At the DFT (r2SCAN) level, B4NiY (I4/mmm) shows a mean phonon frequency (Y) of 160 cm-1, a mean phonon frequency (Ni) of 241 cm-1 and a mean phonon frequency (B) of 628 cm-1. According to DFT (r2SCAN), CuFe8 (I4/mmm) has a bulk modulus of 172 GPa. At the DFT (r2SCAN) level, FLuSe (Pnma) shows an energy above hull of 0.0 meV/atom, a cohesive energy of 5.70 eV/atom and a density of 7.46 g/cm³. At the r²SCAN+rVV10 level, C24H44Cu2O10 (P-1) shows a formation energy of -0.38 eV per atom. At the DFT (r2SCAN) level, Co3NiSe4 (P-43m) shows a states at the Fermi level per eV per atom of its element (Ni 3d) of 0.50, a states at the Fermi level per eV per atom of its element (Co 3d) of 0.45 and a states at the Fermi level per eV per atom of its element (Se 4p) of 0.17. According to r²SCAN with spin–orbit coupling, NiIr4CuGa2 (P4/mmm) has an orbital moments (spins along c, Ir) of 0.040 μB, an orbital moments (spins along c, Cu) of -0.014 μB and an orbital moments (spins along a, Cu) of -0.005 μB. According to r²SCAN+rVV10, KPbSCl (R3m) has a volume of 28.8 Å³ per atom. According to r²SCAN+rVV10, β-zirconium chloronitride (calculated at 600 K) has a lattice thermal conductivity within one 100 nm grain (a) of 7.5 W/(m K), a lattice thermal conductivity within one 100 nm grain (b) of 7.5 W/(m K) and a lattice thermal conductivity within one 100 nm grain (c) of 0.58 W/(m K). At the DFT (r2SCAN) level, NiPdV (Imm2) shows a net magnetic moment of 0.00 μB per atom. At the hybrid DFT (HSE06) level, an interstitial cobalt atom in tungstia (P2_1/c) shows an emission width at 300 K (electron capture at charge +3) of 0.65 eV. According to DFT (r2SCAN), BiCaPd (Pnma) has a colour CIELAB (L*) of 68, a colour CIELAB (a*) of -3, a colour CIELAB (b*) of -5 and a colour CIELAB (C*) of 6. At the r²SCAN+U+rVV10 level, Ca2MnO3Cl (P4/nmm) shows an electron density of states mass of 2.7 m_e, an effective density of conduction states at 300 K of 1.1e+20 per cm³, a distance to the next conduction band of its spin of 0.00 eV, a hole mass of 8.5 m_e, a hole density of states mass of 9.3 m_e and an effective density of valence states at 300 K of 7.1e+20 per cm³. At the DD-RSH-CAM level, interstitial K in monoclinic ZrO2 (P21/c) (remark: further charges may be stable) shows a zero phonon line (hole capture at charge 0) of 5.46 eV, a relaxation energy (hole capture at charge 0) of 0.74 eV, an emission peak if radiative (hole capture at charge 0) of 4.72 eV and an emission width at 300 K (hole capture at charge 0) of 0.58 eV. According to DFT (r2SCAN), CoFe3 (Imma) has an interband ε2 (0.5 eV) of 39, an interband ε2 (0.75 eV) of 28, an interband ε2 (1 eV) of 25, an interband ε2 (1.25 eV) of 22, an interband ε2 (1.5 eV) of 20 and an interband ε2 (2 eV) of 18. Experimentally, Ni2P2O7 (P21/c) has a volume of 10.68 Å³/atom (diffraction). At the DFT (PBEsol) level, beta-dinickel diphosphate shows a volume of 10.3 Å³ per atom. According to r²SCAN with HSE06 band edges, a vacancy on the selenium sublattice in NOSe2Tb3 (C2/m) (site multiplicity 4, Wyckoff letter i, coordinates 0.37, 0, 0.53) (remark: further charges may be stable) has a zero phonon line (hole capture at charge +1) of 1.58 eV, a relaxation energy (hole capture at charge +1) of 0.65 eV, a mean phonon energy (hole capture at charge +1) of 20 meV and an emission peak if radiative (hole capture at charge +1) of 0.94 eV. At the r²SCAN+rVV10 level, C10H10ClNO4 (P21/m) shows a distance to the next valence band of 0.00 eV. According to DFT (r2SCAN), Cu3Ge2Mg2 (C2/m) has a states at the Fermi level per eV per atom of its element (Cu 3d) of 0.11, a states at the Fermi level per eV per atom of its element (Ge 4s) of 0.058 and a states at the Fermi level per eV per atom of its element (Ge 4p) of 0.47. At the DFT (r2SCAN) level, NiAs-type BiRh shows a width of hyperbolic range of 0.00 eV and a mean interband ε2 from 800 to 2500 nm of 29. According to DFT (r2SCAN), Ba4NiZn3 (Pmm2) has a permittivity at 633 nm (ε1) of -6.7 and a permittivity at 633 nm (ε2) of 11. At the DFT (r2SCAN) level, MoPt2V (Cmmm) shows a Neel temperature of 436 K, a mean field temperature of 663 K, a magnon bandwidth of 652 meV, a fastest magnon speed of 170 km/s and a slowest magnon speed of 63 km/s. According to DFT (r2SCAN), AgAu6Ba2 (C2/m) has a density of 11.59 g/cm³, an energy above competing phases of 24 meV/atom, a cohesive energy of 3.61 eV/atom and a states at Fermi level of 0.31 per eV per atom. At the Boltzmann equation in r²SCAN level, Ga2MoO6 (P4_2/mnm) shows a share of the lattice thermal conductivity that is tunnelling between modes at 300 K by the Boltzmann equation in r2SCAN of 21.28 %, a ratio of the best direction's lattice thermal conductivity to the worst's at 300 K by the Boltzmann equation in r2SCAN of 1.16, a lattice thermal conductivity in its worst direction at 300 K by the Boltzmann equation in r2SCAN of 4.21 W/(m K), a mean width of the phonons, as a share of their frequency, at 300 K by the Boltzmann equation in r2SCAN of 6.01 % and a mean lattice thermal conductivity at 300 K by the Boltzmann equation in r2SCAN of 4.67 W/(m K). At the DD-RSH-CAM level, a selenium antisite on the zinc site in ordered ZnSe0.25S0.75 (P-43m) shows a transition level above valence band (-1/-2) of 2.67 eV and a transition level below conduction band (-1/-2) of 1.08 eV.